DFT results

Q: What does DFT-PBEsol give for SrW2Si2C (P4/mmm)?
A: The stiffness matrix element C33 is 242.6 GPa, the stiffness matrix element C44 is 94.53 GPa, the polarization-averaged intraband plasma energy is 3.708 eV, the ωp (basal plane) is 4.252 eV, the intraband plasma frequency ωp (E ∥ c) is 2.255 eV and the ρ × λ (directional average) is 16.69 10⁻¹⁶ Ω m².

Task: estimate the DFT-HSE06 result for SrO3 (P-421m, No. 113).
Answer: stiffness matrix element C33 146.4 GPa, stiffness matrix element C44 26.53 GPa, polycrystalline Poisson's ratio ν (Hill average) 0.269, longitudinal sound velocity vl (polycrystalline) 5.301 km/s, speed of sound (shear waves, polycrystal) 2.981 km/s and Debye temperature from elastic constants 424.8 K

Task: estimate the HSEsol result for Pt4Cd3Al (I4/mmm, No. 139).
Answer: stiffness matrix element C33 248.8 GPa, stiffness matrix element C44 76.39 GPa, polycrystalline Poisson's ratio ν (Hill average) 0.340, longitudinal sound velocity vl (polycrystalline) 4.235 km/s, speed of sound (shear waves, polycrystal) 2.084 km/s and Debye temperature from elastic constants 277.1 K

Q: What does SCAN give for chalcopyrite ZnGeAs2 (I-42d)?
A: The stiffness matrix element C33 is 109 GPa, the stiffness matrix element C44 is 56.4 GPa and the stiffness matrix element C66 is 54.9 GPa.

In the lab, MoSi2 (I4/mmm) shows a C33 of 514.5 GPa, a C44 of 207 GPa (C11b, single crystal, 0 K values) and a C66 of 193.6 GPa.
Q: What does rVV10 give for α-MoSi2?
A: The stiffness matrix element C33 is 480 GPa, the stiffness matrix element C44 is 189 GPa and the stiffness matrix element C66 is 187 GPa.

Task: estimate the LDA+U result for KNiO6I (P312, No. 149).
Answer: stiffness matrix element C33 65.64 GPa, stiffness matrix element C44 22.36 GPa, polycrystalline Poisson's ratio ν (Hill average) 0.299, longitudinal sound velocity vl (polycrystalline) 5.124 km/s, speed of sound (shear waves, polycrystal) 2.743 km/s and Debye temperature from elastic constants 379.8 K

Task: estimate the DFT-r2SCAN result for Mg4LaGa3 (P4/mmm, No. 123).
Answer: stiffness matrix element C33 105.6 GPa, stiffness matrix element C44 42.19 GPa, polycrystalline Poisson's ratio ν (Hill average) 0.208, longitudinal sound velocity vl (polycrystalline) 5.105 km/s, speed of sound (shear waves, polycrystal) 3.100 km/s and Debye temperature from elastic constants 361.0 K

Task: estimate the DFT-PBEsol result for NaBiSeTe (R3m, No. 160).
Answer: stiffness matrix element C33 42.99 GPa, stiffness matrix element C44 19.38 GPa, polycrystalline Poisson's ratio ν (Hill average) 0.260, longitudinal sound velocity vl (polycrystalline) 3.058 km/s, speed of sound (shear waves, polycrystal) 1.741 km/s and Debye temperature from elastic constants 187.3 K